Computed values

| Compound | Space group | System | Method | Average volume per atom [Å3/atom] | experiment |
|---|---|---|---|---|---|
| AgBiO2 | P21/m | - | DFT (r2SCAN) | 18 | - |
| diamond cubic Sn | - | - | MACE-MPA-0 (machine-learned potential) | 36 | volume = 34.19 Å³/atom (diffraction) |
| anatase-type O2Sn | - | - | TPSS | 14 | O2Sn (P42/mnm): volume = 11.91 Å³/atom (diffraction) |
| Be2F6KLi | I4, no. 79 | - | DFT (r2SCAN) | 14 | - |
| CuO2Sc | R-3m, no. 166 | - | PW91 | 11 | CuO2Sc (P63/mmc): volume = 12.74 Å³/atom (290 K, diffraction) |
| vacancy-ordered double perovskite Cl6Cs2Pb | Fm-3m, no. 225 | - | DFT-PBE | 36 | volume = 31.57 Å³/atom (diffraction) |
| Fe4PtNi3 | I4/mmm | - | EAM (force field) | 11 | - |
| monoclinic AlGaO3 | C2/m, no. 12 | - | hybrid DFT (HSE06) | 10 | - |
| Al2CoRu | P4/mmm, no. 123 | periodic 1/1 multilayer | DFT-PBEsol | 12 | - |
| As3BaCu3K2 | R-3c, no. 167 | - | r2SCAN+rVV10 | 24 | - |
| ordered Al0.75In0.25Sb | P-43m, no. 215 | - | DFT (LDA) | 29 | - |
| LiYSn | P63mc | - | DFT (r2SCAN) | 23 | - |
| IInS | P3m1, no. 156 | - | rev-vdW-DF2 | 32 | - |
| Ba3Gd4O9 | R32, no. 155 | - | DFT (r2SCAN) | 18 | - |
| AlO4V | Cmcm, no. 63 | - | DFT (r2SCAN) | 11 | - |
| palladinite (OPd) | - | P = 5 GPa | DFT-PBE | 13 | OPd (P42/mmc) at ambient pressure: volume = 12.23 Å³/atom (diffraction) |